First-principles data

* (001) B19 Mg0.5Cd0.5 surface, Mg termination above Cd: DFT (r2SCAN) electron work function 3.72 eV
* Ni2AsS2 [P63/mmc]: r2SCAN+rVV10 closest Ni–S contact distance 2.25 Å, closest Ni–As contact distance 2.40 Å
* Sr2Au4Zn3Ge [No. 115]: DFT (r2SCAN) reflectance at 450 nm 71 %, reflectance at 550 nm 71 %, reflectance at 633 nm 73 %, reflectance at 650 nm 72 %
* Sr3Mg2Cu2Sb4 [No. 164]: r2SCAN+rVV10 and r2SCAN Fröhlich α (electrons) 0.597, e⁻ polaron binding energy 13 meV, polaron mass for electrons 0.42 m0, Fröhlich coupling constant α for holes 0.408, hole-polaron binding energy Eb 8.7 meV, m* (hole polaron) 0.24 m0
* Mn3Fe2Sn(PO4)6 [P1]: r2SCAN+U closest P–O contact distance 1.48 Å, closest Mn–O contact distance 1.85 Å, closest Sn–O contact distance 1.99 Å, closest Fe–O contact distance 2.04 Å
* ZnTe(100) (F-43m) deposited on InGaAs2(001) (P-4m2) [zincblende (100)], lattice match 4: r2SCAN+rVV10 ideal work of separation 1.57 J/m2, shortest nearest-neighbor distance across the interface 2.41 Å, dipole potential step across the interface -0.0573 eV
* V2Ru3Si [No. 65]: DFT (r2SCAN) Vzz at the Si nucleus -0.68 ×10²¹ V/m², quadrupole asymmetry parameter for silicon 0.07
* InGaZnO4 [No. 10], lithium on the zinc site adjacent to a gallium vacancy defect, modeled as an ordered alloy: DFT (r2SCAN) (remark: the host may rearrange around Li_Zn–v_Ga(+2); the host may rearrange around Li_Zn–v_Ga(+1); Li_Zn–v_Ga can rearrange into a lower defect) (2+/+) CTL above the VBM -0.17 eV
* GaSnO(BO3) [Pnma], holes: r2SCAN + SOC absolute Seebeck coefficient S(T = 600 K) at doping level N = 1e+18 cm⁻³ 669 μV K⁻¹, absolute Seebeck coefficient S(T = 600 K) at doping level N = 1e+19 cm⁻³ 471 μV K⁻¹, absolute Seebeck coefficient S(T = 600 K) at doping level N = 1e+20 cm⁻³ 276 μV K⁻¹, absolute Seebeck coefficient S(T = 600 K) at doping level N = 1e+21 cm⁻³ 104 μV K⁻¹
* (010) SrTeO4 surface [No. 13], 6.0 Å thick film: TASK theoretical minimum direct band gap 3.487 eV
* a-Si0.55Y0.45O1.474N0.201: hybrid DFT (HSE06) (remark: a learned potential made the glass) theoretical band gap including tail states 5.069 eV
* Hf3B2N [P-3m1]: DFT-PBEsol volume 12.8 Å3/atom
* BaAu3Ag2 [P6/mmm]: hybrid DFT (HSE06) volume 22.5 Å3/atom
* ZnTe [No. 216], Ta_i diffusion, zinc-blende, 2+ charge state, unpaired electrons: 3: hybrid DFT (HSE06) (remark: The search reached its limit of time before it had tried every likely hop, so a lower path is likelier than usual; If the spin changes on the way, to 1 unpaired electrons, the barrier in r2SCAN could be as low as 1.74 eV) migration barrier for 3D diffusion 2.01 eV
* VxRh1−xO2 (x = 0.5) [No. 51], random-alloy phase: r2SCAN+U mean magnitude of ms(Rh) inside atomic spheres 0.29 μ_B, mean magnitude of ms(V) inside atomic spheres 0.71 μ_B
* CoTeI [No. 59]: r2SCAN+rVV10 Vzz at the I nucleus -28.9 ×10²¹ V/m², quadrupole asymmetry parameter for iodine 0.04, magnitude of CQ(I) 480 MHz, highest-frequency I NQR line 144 MHz
* Pb7S3Se3Te [No. 160], biaxially strained by +2% in the (0001) plane: hybrid DFT (HSE06) theoretical minimum direct band gap 0.854 eV
* SrCu3 [No. 194]: PET-MAD-S 1.6 (machine-learned potential) (remark: without LO-TO splitting) maximum zone-center phonon frequency (no LO-TO splitting) 227 1/cm
* La3CuSiS7 [No. 173], n-type carriers: r2SCAN + SOC absolute Seebeck coefficient S(T = 300 K) at doping level N = 1e+18 cm⁻³ -548 μV K⁻¹, absolute Seebeck coefficient S(T = 300 K) at doping level N = 1e+19 cm⁻³ -351 μV K⁻¹, absolute Seebeck coefficient S(T = 300 K) at doping level N = 1e+20 cm⁻³ -163 μV K⁻¹
* BaF2(111) (Fm-3m) deposited on YCuS2(100) (Pnma): r2SCAN+rVV10 ideal work of separation 0.960 J/m2, shortest nearest-neighbor distance across the interface 2.16 Å, dipole potential step across the interface -1.58 eV
* Ga4Bi3Sb [No. 215]: DFT (r2SCAN) density of states within about 0.4 eV of the Fermi energy 0.064 states/eV per atom, highest zone-center phonon frequency of the computed cell 197.4 1/cm, formation energy referenced to the F-43m phases of GaSb and GaBi 5.169 meV per atom
* Li5MnCl8 [No. 65]: r2SCAN+U electron DOS effective mass 9.0 m0, effective density of states at the conduction band edge at 300 K 6.8e+20 per cm³, spacing of the two lowest conduction bands in the spin channel of the CBM 2.57 eV, effective mass of holes 28 m0, hole density-of-states effective mass 14 m0, VB effective density of states at 300 K 1.3e+21 per cm³
* (10-12) Ca6GaN5 surface [No. 193], Ca termination above N, Ca and CaN, from the bulk band edges: hybrid DFT (HSE06) surface ionization potential 3.24 eV
* hcp Tc [No. 194]: PBE0 volume 13.9 Å3/atom [measured: volume 14.30 Å³/atom (diffraction)]
* La2Ni3AuSi4 [P-4m2]: DFT (r2SCAN) mean La Bader volume 19.8 Å³, mean Ni Bader volume 14.7 Å³, mean Au Bader volume 21.9 Å³, mean Si Bader volume 15.7 Å³
* Y4Co3Cu [No. 25]: DFT (r2SCAN) largest atom-resolved magnetic moment 1.52 μ_B, μ0M 0.00 T, magnitude of the spin polarization at the Fermi level 0.00 %, energy change from FM to the most stable non-FM ordering -26 meV per magnetic atom
* La3Au2Zn9 [No. 71]: DFT (r2SCAN) imaginary dielectric function ε2 (interband only) at 0.5 eV 101, imaginary dielectric function ε2 (interband only) at 0.75 eV 65, imaginary dielectric function ε2 (interband only) at 1 eV 54, imaginary dielectric function ε2 (interband only) at 1.25 eV 34, imaginary dielectric function ε2 (interband only) at 1.5 eV 27, imaginary dielectric function ε2 (interband only) at 2 eV 20
* GaAlS3 [Cc]: DFT (r2SCAN) elastic tensor component C46 -2.3 GPa
* Mg3Rh2Au [Cmmm]: DFT (r2SCAN) mean Mg Bader volume 5.2 Å³, mean Rh Bader volume 25.3 Å³, mean Au Bader volume 26.3 Å³
* WMoRu2 [Cmmm]: DFT-PBEsol electrical resistivity at 300 K 13.8 micro-ohm cm
* Sc8PdIn3 [No. 186]: DFT (r2SCAN) mean Sc Bader volume 14.0 Å³, mean Pd Bader volume 37.8 Å³, mean In Bader volume 40.1 Å³
* Sc3GaC [No. 221]: DFT (r2SCAN) phonon contribution to the Helmholtz free energy (T = 50 K) 48 meV per atom, phonon contribution to the Helmholtz free energy (T = 100 K) 46 meV per atom, phonon contribution to the Helmholtz free energy (T = 200 K) 32 meV per atom, phonon contribution to the Helmholtz free energy (T = 298 K) 10 meV per atom, phonon contribution to the Helmholtz free energy (T = 600 K) -99 meV per atom, phonon contribution to the Helmholtz free energy (T = 1000 K) -300 meV per atom